compound; space group; case; method; remark; result; experiment
NiAcF6; C2/m, no. 12; -; r²SCAN+U; the magnetic order is undecided; "largest local moment 0.90 μB; saturation magnetisation μ_0M_s 0.12 T; FM stabilisation energy against the most favourable competing order 0.0 meV per magnetic atom"; -
TlAgF6; P-1, no. 2; -; r2SCAN meta-GGA; -; volume per atom 14 A^3/atom; -
La2Th2O7; P-4m2, no. 115; -; r2SCAN meta-GGA; -; "D_calc 7.85 g cm⁻³; ΔE vs. competing phases 61 meV per atom; cohesive energy per atom 7.50 eV per atom"; -
DyRh4In3; Im-3m, no. 229; -; r2SCAN meta-GGA; -; "D_calc 11.13 g cm⁻³; ΔE vs. competing phases 15 meV per atom; D(EF) 0.47 per eV per atom"; -
vacancy-ordered double perovskite Rb2WCl6; Fm-3m, no. 225; -; DFT (PBEsol); -; lowest zone-centre optic mode frequency (negative when imaginary) 54.33 1/cm; -
β-Li3Sb; -; +0.8% [110] uniaxial strain; DFT (PBEsol); -; calculated lowest direct bandgap 2.375 eV; Li3Sb (Fm-3m): smallest direct gap = 3.1 eV (film, optical)
tetragonal Mg2TiO4; -; -1.5% isotropic strain within the (001) plane; r2SCAN meta-GGA; -; calculated bandgap 4.1 eV; -
K2LiNiH6; Fm-3m, no. 225; -; DFT (PBE); -; "D_calc 2.12 g cm⁻³; ΔE vs. competing phases 76 meV per atom; cohesive energy per atom 2.34 eV per atom; D(EF) 0.21 per eV per atom"; -
Th3Si; Pm-3m, no. 221; (221) slab; DFT (PBE); -; workfunction 3.0 eV; -
CdZn3S4; Cm, no. 8; -; DFT (PBEsol); -; "isotropic shear modulus μ (Hill approximation) 28.00 GPa; E_Hill 74.42 GPa; isotropic Poisson ratio (VRH) 0.329; polycrystalline longitudinal sound velocity 4.994 km s⁻¹; transverse elastic wave velocity in the polycrystal 2.522 km s⁻¹"; -
CdI2-type PtSe2; -; 2D sheet, layer number N = 1; optB88-vdW; doubtful: it includes the strain energy of another functional's geometry; cleaving energy 0.4 J/m^2; -
TaReIr; P63/mmc, no. 194; -; r2SCAN meta-GGA; -; magnetic moment per atom 0.0 μB/atom; -
PrMgAl4; F-43m, no. 216; -; r²SCAN+rVV10; -; "D_calc 3.73 g cm⁻³; ΔE vs. competing phases 103 meV per atom; D(EF) 1.03 per eV per atom"; -
NbTaMo; I4mm, no. 107; -; RPBE; -; volume per atom 18 A^3/atom; -
Ti2TaRu3; P4/mmm, no. 123; -; DFT (PBEsol); -; "bulk resistivity × MFP, c direction 15.17 10⁻¹⁶ Ω m²; isotropic Poisson ratio (VRH) 0.318; polycrystalline longitudinal sound velocity 5.868 km s⁻¹; transverse elastic wave velocity in the polycrystal 3.030 km s⁻¹; Debye temperature from elastic wave velocities 413.6 K"; -
CdS; P63mc; on the lattice of CdSe; MACE-MPA-0 (machine-learned potential); -; lowest zone-centre optic mode frequency (negative when imaginary) 46.19 1/cm; -